Simulation summary

Cd2SiF8 (space group No. 12)
functional: r²SCAN
average distance d_avg from Cd to the 6 nearest atoms: 2.274 angstrom

AgUBr6 (space group No. 162)
functional: r2SCAN+rVV10
convex hull distance ΔE_hull: 5 meV atom⁻¹
cohesive energy: 3.44 eV atom⁻¹
crystal density: 5.23 g/cc
SOC-corrected formation energy: -1.195 eV atom⁻¹

film of Os3Ti on a-Al2O3
functional: r2SCAN with HSE06 band edges
remark: a learned potential made the glass; doubtful
p-SBH: 3.82 eV

ordered Y3CSe1.5S0.5 (space group No. 12)
functional: r²SCAN
Y 4d orbital occupancy per atom: 2.0
C 2p orbital occupancy per atom: 3.4
occupied C 2p band center relative to the Fermi level: -2.17 eV
Se 4p orbital occupancy per atom: 4.7
occupied Se 4p band center relative to the Fermi level: -4.38 eV
S 3p orbital occupancy per atom: 4.7

Sc3ZrN4 (space group No. 221), spin-orbit: if heavy
functional: linear response in r2SCAN
electron-phonon coupling constant λ: 0.27

melt-quenched amorphous HfScAlON (28.2 at.% Hf, 7.3 at.% Sc, 4.8 at.% Al, 29.8 at.% O and 29.8 at.% N)
functional: r2SCAN+rVV10
remark: a learned potential made the glass
volumetric mass density: 8.45 g/cc

Y2Ga12Al (space group No. 125)
functional: r²SCAN
(ρλ)_max (worst transport axis): 47.7 ×10⁻¹⁶ Ω m²

half-Heusler HfRhAs
functional: r²SCAN
elastic shear modulus: 61.4 GPa
Young's modulus: 164 GPa
Poisson's ratio σ: 0.33
crystal density: 10.7 g/cc
bulk modulus −V(∂P/∂V): 165 GPa
universal anisotropy: 0.31

distrontium rhodate (Sr2RhO4) (space group No. 142), isolated Co impurity
functional: r²SCAN
remark: it replaces Rh
enthalpy of solution at saturation: 0.48 eV
volume difference relative to the pure host: -7.7 Å³ per solute atom
magnetic moment of the solute atom: 0.3 Bohr magnetons

Pr(SO4)Cl(11-2) slab (space group No. 14), outermost layer O, subsurface O, from the bulk band edges
functional: r²SCAN
remark: 4f levels left out
CBM depth below vacuum: 2.9 eV

NiSn15Te16 (space group No. 160)
functional: r2SCAN+rVV10
elastic shear modulus: 21 GPa
Young's modulus: 53 GPa

CaCuScSeS2 (space group No. 63)
functional: HSE06+SOC
undoped electrical conductivity over relaxation time at 900 K: 0.00026 ×10¹⁸ per Ω m s

ordered Ba3BiAs0.5P0.5 (space group No. 14)
functional: r2SCAN+rVV10
bulk modulus: 28 GPa

Ba3Ag (space group Cmcm), (010) surface, ending in Ba over 2 Ba
functional: r²SCAN
mean in-plane tensile surface stress: 0.1 N/m

FeCo5Pd2 (space group No. 156)
functional: EAM (force field)
V/N: 12 A^3/atom

Mg2SiSe4 (space group Pnma)
functional: r²SCAN
convex hull distance ΔE_hull: 0.0 meV atom⁻¹
cohesive energy: 3.69 eV atom⁻¹
crystal density: 3.97 g/cc

Nb2SiSe4 (space group No. 14)
functional: r2SCAN+rVV10
minimum Si–Se interatomic distance: 2.50 angstrom
minimum Nb–Se interatomic distance: 2.64 angstrom

Ba2ZnO3 (space group No. 15), K-for-Ba substitution, Wyckoff site 8f, x = 0.23, y = 0.21, z = 0.35, optimal growth conditions for forming this defect
functional: r2SCAN with HSE06 band edges
remark: further charges may be stable
formation energy in the +1 charge state with the Fermi level at the valence band maximum: 1.62 eV
formation energy in the -1 charge state with the Fermi level at the valence band maximum: 1.34 eV

Fe3GaGe2 (space group No. 191)
functional: HSE
K_HSE06: 101 GPa
modulus of rigidity from HSE06: 60 GPa
Young's modulus calculated with HSE06: 150 GPa

Pb4SeCl6 (space group No. 8)
functional: r2SCAN+rVV10
electron effective mass: 0.47 m_e

PbZn3SSe3 (space group No. 25), using the PbCd3SSe3 cell parameters
functional: GGA-PBEsol
remark: without LO-TO splitting
top zone-centre optical mode: 213 1/cm

Nb5MoB12 (space group No. 191)
functional: PBEsol with the coupling to phonons
γ: 32.75 mJ/(mol K²)

L12 Fe3Ga (space group No. 221)
functional: GGA-PBEsol
V/N: 12 A^3/atom
observed: volume = 12.45 Å³/atom (diffraction)

RbAuC2 (space group P4/mmm)
functional: r²SCAN
E(VB) − E(VB−1): 0.00 eV